We ran r2SCAN with HSE06 band edges on an antimony-on-tellurium substitution (SbTe) in Ba4Nb2TeO12 in R3m and found that its zero phonon line (electron capture at charge 0) is 3.27 eV, its relaxation energy (electron capture at charge 0) is 1.12 eV, its mean phonon energy (electron capture at charge 0) is 48 meV, its lower bound on the Huang Rhys factor (electron capture at charge 0) is 23.3, its classical barrier to nonradiative capture (electron capture at charge 0) is 1.02 eV and its emission peak if radiative (electron capture at charge 0) is 2.14 eV.
We ran r2SCAN with HSE06 band edges on a nitrogen-on-oxygen substitution (NO) in breyite (CaSiO3) (site 2i at 0.45 0.69 0.86) and found that its transition level above valence band (+2/+1) is 0.78 eV, its transition level below conduction band (+2/+1) is 5.81 eV, its transition level above valence band (+1/0) is 1.32 eV, its transition level below conduction band (+1/0) is 5.27 eV, its transition level above valence band (0/-1) is 2.53 eV and its transition level below conduction band (0/-1) is 4.07 eV.
When Ba3InZr2O9 in P-3m1 is calculated with r²SCAN, the net moment is 0.07 μB per atom.
We ran r2SCAN+U on the (010) surface of BaMgMnF7 in P21/c (ending in F over F (out of 3 F), 2 F (out of 3 F) and Mg) and found that its moment within spheres of topmost atoms (Mn) is 3.15 μB.
We ran r2SCAN+rVV10 on C30H34O8 in P-1 and found that its energy above hull is 232 meV/atom, its cohesive energy is 4.84 eV/atom and its density is 1.41 g/cm³.
When Ag3P11 in Cm is calculated with HSE06, the calculated least direct gap is 1.86 eV and the calculated band gap with spin-orbit coupling is 1.44 eV.
When Ru2CoSi in F-43m (on the lattice of Fe2CoSi) is calculated with PBEsol, the net moment is 0.42 μB per atom.
When Rb2LiRhH6 in P-3m1 is calculated with r²SCAN, the electrons per atom (filled shells, Rb 4p) is 6.0, the band centre from the valence band top (filled shells, Rb 4p) is -9.93 eV, the electrons per atom (filled shells, Rh 4d) is 8.4, the band centre from the valence band top (filled shells, Rh 4d) is -0.96 eV, the electrons per atom (filled shells, H 1s) is 1.3 and the band centre from the valence band top (filled shells, H 1s) is -1.82 eV.
We ran PBEsol+DMFT at 600 K with a fixed double counting on Sc6RuTe2 in P-62m and found that its magnetic ions' share of the states at the poorer edge of the gap by DMFT, taken as 0 if there is no gap or a wide band sets it is 0.00 %.
When Hf14Zr2C9 in P3m1 is calculated with PBEsol, the density is 12.05 g/cm³, the energy above competing phases is 47 meV/atom and the states at Fermi level is 0.43 per eV per atom.
We ran r²SCAN on Ga8BiAs7 in F-43m (at 600 K) and found that its lattice thermal conductivity is 8.3 W/(m K), its isotopically pure lattice thermal conductivity is 8.4 W/(m K), its lattice thermal conductivity in 100 nm grains is 4.9 W/(m K), its lattice thermal diffusivity is 4.9 mm²/s, its isochoric heat capacity is 1.71 MJ/(m³ K) and its heat capacity weighted anharmonic linewidth percent of frequency is 1.3.
When NaIn2GaF6 in Fm-3m is calculated with LDA, the energy of formation is -2.45 eV per atom.
We ran r²SCAN on YBi2F11 in Ibam and found that its sunlight absorbed by an opaque piece is 70 %, its daylight through a 10 nm film is 97 %, its width of hyperbolic range is 0.94 eV and its mean interband ε2 from 800 to 2500 nm is 6.6.
In the lab, ZnTe (F-43m) shows a band gap of 2.26 eV. When ZnTe in P6_3mc is calculated with evGW0@r2SCAN, the calculated band gap is 2.54 eV.
We ran r2SCAN+rVV10 on Ba(SCN)Cl·H2O in Pnma and found that its isochoric specific heat at 298 K is 0.574 J/(g K).
We ran r²SCAN on Ca2Mg3Pd in R-3m and found that its colour CIELAB (L*) is 90, its colour CIELAB (a*) is -4, its colour CIELAB (b*) is 14 and its colour CIELAB (C*) is 14.
We ran r2SCAN with HSE06 band edges on interstitial O in V2O3(SeO4)2 in C2/c (remark: further charges may be stable) and found that its transition level above valence band (+2/+1) is 1.82 eV, its transition level below conduction band (+2/+1) is 1.92 eV, its transition level above valence band (+1/0) is 1.86 eV and its transition level below conduction band (+1/0) is 1.87 eV.
When n = 2 Ruddlesden–Popper Ba3Hf2S7 is calculated with r2SCAN+rVV10, the energy of formation is -2.22 eV per atom.
We ran r2SCAN+rVV10 on KRh2Se4 in P2/m and found that its states at the Fermi level is 0.78 per eV per atom.
We ran r²SCAN on Rh2Ni2Mg3In in Fmmm (+3% biaxial strain in the (100) plane) and found that its calculated band gap is 0.00 eV.
We ran r²SCAN on Gd6MoO12 in R-3 (at 600 K) and found that its lattice thermal conductivity within one 100 nm grain (a) is 1.6 W/(m K), its lattice thermal conductivity within one 100 nm grain (b) is 1.6 W/(m K) and its lattice thermal conductivity within one 100 nm grain (c) is 1.8 W/(m K).
When Zr4SeS3 in I4mm is calculated with PBEsol, the bulk modulus is 118 GPa.
We ran r2SCAN+rVV10 on Mg2ScCl6 in P-1 and found that its field gradient Vzz (Sc) is -2.67 ×10²¹ V/m², its field gradient's asymmetry (Sc) is 0.83, its quadrupole coupling size (Sc) is 14.2 MHz and its highest NQR line (Sc) is 2.82 MHz.
We ran HSE06 with spin–orbit coupling on Rh2TeO6 in P4_2/mnm and found that its undoped conductivity over relaxation time (a, 900 K) is 0.0034 ×10¹⁸ per Ω m s and its undoped conductivity over relaxation time (c, 900 K) is 0.00029 ×10¹⁸ per Ω m s.